First-principles data

formula, space group, case, functional, result, expt.
In2GaPAs2, I-4m2, -, DFT-PBEsol, arithmetic mean of the Voigt and Reuss shear moduli 32.42 GPa; Young's modulus (Voigt–Reuss–Hill average) 82.96 GPa; c11 111.5 GPa; c12 27.50 GPa; c13 48.23 GPa; c33 92.88 GPa, -
triclinic C4H3ON, #2, -, the Bethe-Salpeter equation (on r2SCAN's bands), "BSE binding energy of the lowest singlet exciton 1.097 eV; energy of the first bright exciton relative to the lowest singlet exciton 142 meV; energy difference ΔE between the first non-dark singlet state and the lowest singlet state 0.000 meV; total oscillator strength of the first bright excitonic transition 5.33 per nm³; f_osc (first bright exciton, optimal polarization) 16.0 per nm³; E(S1) − E(T1) 458.7 meV", -
C15 ZrV2, -, -, DFT-r2SCAN, net magnetization 0.00 Bohr magnetons per atom, -
rhombohedral MoSiC2, #160, -, DFT-PBEsol, average volume per atom 11.5 Å³/atom, -
Tl2AgSbSe4, R3m, -, DFT-r2SCAN, net magnetization 0.00 Bohr magnetons per atom, -
orthorhombic tantalum tungsten boride (TaWB2), #38, -, DFT-r2SCAN, E_form -0.64 eV/atom, -
monoclinic strontium osmium oxide (Sr2OsO5), #15, -, DFT-r2SCAN, largest local moment 0.77 Bohr magnetons; magnetization 0.00 T; ferromagnetic stabilization energy relative to the lowest competing magnetic order -27 meV per magnetic atom, -
monoclinic ScBiPo3, #12, -, DFT-r2SCAN, theoretical Eg 0.55 eV, -
monoclinic copper manganese vanadium oxide (CuMnVO5), #15, -, DFT-r2SCAN, theoretical density 4.53 g/cm3; cohesive energy per atom 5.16 eV/atom; DOS at EF 0.229 per eV per atom, -
cubic vanadium platinum silicide (VPtSi), #216, -, DFT-PBE, average volume per atom 16.4 Å³/atom, -
tetragonal lead chromium osmium oxide (Pb2CrOsO6), #123, -, "r2SCAN linear response, Monte Carlo", linear-response Néel temperature TN 570 K, -
BaCaBi, I4/mmm, -, r2SCAN+rVV10, net magnetization 0.00 Bohr magnetons per atom, -
rock-salt ZrN, Fm-3m, -, vdW-DF2, theoretical Eg 0.00 eV, "band gap 0 eV (a metal, no gap)"
trigonal HfMoCN, #164, 2:2 superlattice, PET-OMAD-S (machine-learned potential), bulk modulus B0 275 GPa, -
Zr6CuSn, Fm-3m, -, DFT-r2SCAN, net magnetization 0.00 Bohr magnetons per atom, -
rhombohedral titanium beryllium germanide (Ti2Be3Ge), #166, -, DFT-r2SCAN, average volume per atom 11.9 Å³/atom, -